Computed values

[r2SCAN+rVV10] MgCl2·2H2O (space group C2/m): average volume per atom = 12.2 A^3/atom [experiment: volume = 12.65 Å³/atom (298 K, diffraction)]